Simulation summary

formula	symmetry	system	functional	remark	result
Ba3SrCa2W2O12	P1	-	a hybrid's calculation of manganese's light (HSE06 ΔSCF on r2SCAN+U's structure, scaled to measurement)	-	Mn²⁺ photoluminescence (PL) energy 1.937 eV
Cs2RuF8	C2/m	-	DFT-r2SCAN	-	E above hull 47 meV per atom; E_coh per atom 3.60 eV atom⁻¹; theoretical density 3.56 g/cm³
Mn2Ni9Al	P4/mmm	-	DFT-r2SCAN	-	plasma energy ħω_p 4.64 eV; √⟨v_F²⟩ 4.20 ×10⁵ m/s; figure of merit ρ0λ 11.2 ×10⁻¹⁶ Ω m²; smallest intraband plasma frequency 4.55 eV; ħω_p (max) 4.68 eV; figure of merit ρλ along the optimal transport axis 10.6 ×10⁻¹⁶ Ω m²
K2PdHg2Cl8	C2/m	-1.5% biaxial strain in the (100) plane	GLLB-SC	-	calculated lowest direct band-gap energy E_dir 3.351 eV
Li6Ni2CuN3	P-3m1	(10-10)-oriented surface	DFT-r2SCAN	-	VBM depth below vacuum 2.40 eV
W4Ga2C3	P-6m2	-	DFT-r2SCAN	-	theoretical density 13.51 g/cm³; E_coh per atom 6.77 eV atom⁻¹; D(EF) 0.237 per eV per atom
Hf0.9La0.1O1.95/4H-SiC	-	-	dielectric-dependent PBE0	a learned potential made the glass	calculated Eg (insulator) 6.077 eV
CsFe2As2	I4/mmm	-	DFT-r2SCAN	-	rigidity modulus 24.9 GPa; modulus of elasticity 60.5 GPa; Poisson's ratio 0.22; theoretical density 5.39 g/cm³; inverse volume compressibility 35.4 GPa; Ranganathan–Ostoja-Starzewski anisotropy index 0.18